Computed values

## orthorhombic Ca5Te4S (space group Immm)
r2SCAN+rVV10 results
root-mean-square displacement of Ca along one axis at 0 K: 0.055 Å
root-mean-square displacement of Te along one axis at 0 K: 0.039 Å
root-mean-square displacement of S along one axis at 0 K: 0.058 Å

## cubic CuGaCr4S8 (space group F-43m)
r²SCAN results
mean-field critical temperature: 104 K
paramagnetic Curie temperature θp: 72 K
spin wave (SW) bandwidth WSW: 28 meV

## monoclinic In3Ga2P4Sb (space group Cm), +1.5% shear strain between [100] and [010]
PBEsol results
lowest optical phonon frequency at Γ (imaginary shown as negative): 53.73 cm^-1

## Sc4NiPd3 (space group P4/mmm)
r²SCAN results
real permittivity ε′ at 633 nm: -3.7
imaginary relative permittivity (2nk) at 633 nm: 7.0

## orthorhombic CsCu2I3 (space group Cmcm)
MS2 results
unit cell dimension a: 10.304 Å
length of lattice vector b: 13.492 Å
unit-cell parameter c: 6.059 Å
experiment: a = 10.505, b = 13.147, c = 6.072 Å (diffraction, on the paper's own axes)

## monoclinic Ca8NiAu2 (space group C2/m)
r²SCAN results
density of states at the Fermi energy: 0.65 per eV per atom

## double perovskite Ba2YbNbO6
r²SCAN results
density-of-states mass of conduction electrons: 7.9 mₑ
NC (300 K): 5.6e+20 cm⁻³
ΔE to next CB (same spin): 2.09 eV
opposite-spin CB edge relative to the overall CB minimum: 2.07 eV
effective mass of a hole (m*h): 3.8 mₑ
density of states effective mass of holes: 4.0 mₑ

## MgNi2Al (space group P63/mmc)
vdW-DF-cx results
volume: 13.8 A^3/atom

## amorphous As39Te61
r2SCAN+rVV10 results
remark: a learned potential made the glass; its conductivities tend to be high
amorphous limit of thermal conductivity (Cahill–Pohl) at 300 K: 0.25 W/(m K)
Cahill-Pohl minimum thermal conductivity at high temperature: 0.25 W/(m K)
longitudinal sound velocity vl: 2.23 km/s
shear wave velocity: 1.21 km/s

## monoclinic Li4YOsO6 (space group C2)
r²SCAN results
E_above_hull: 35 meV atom⁻¹
cohesive energy (E_coh): 5.19 eV/atom
volumetric mass density: 5.40 g cm⁻³
DFT+SOC formation energy: -2.228 eV/atom

## orthorhombic Mn2Ni5Ge (space group Pbam)
r²SCAN results
unit cell dimension a: 5.031 Å
length of lattice vector b: 9.985 Å
unit-cell parameter c: 3.703 Å

## rhombohedral AgSiP (space group R3m)
r²SCAN results
volume: 20.6 A^3/atom

## monoclinic Li2YLuSeS3 (space group Pm)
r²SCAN results
remark: without LO-TO splitting
highest Γ-point phonon frequency: 297 cm^-1

## LiNbO2 (space group P63/mmc)
r²SCAN results
shear modulus G: 111 GPa
modulus of elasticity in tension: 273 GPa
Poisson ratio: 0.23
volumetric mass density: 5.75 g cm⁻³
modulus of hydrostatic compression: 158 GPa
universal anisotropy index A^U: 1.3

## rhombohedral Cu2MgSn3S8 (space group R-3m)
r²SCAN results
E_above_hull: 0.0 meV atom⁻¹
cohesive energy (E_coh): 3.72 eV/atom
volumetric mass density: 4.46 g cm⁻³
DFT+SOC formation energy: -0.654 eV/atom
experiment: Cu2MgSn3S8 (cubic, Fd-3m): density 4.49 g/cm³ (powder, calculated from lattice parameters, X-ray)

## monoclinic SrLaZnRuO6 (space group Pc), at 300 K
r²SCAN results
50% thermal conductivity accumulation frequency at 100 nm grain size: 61 cm^-1
90% thermal conductivity accumulation frequency at 100 nm grain size: 218 cm^-1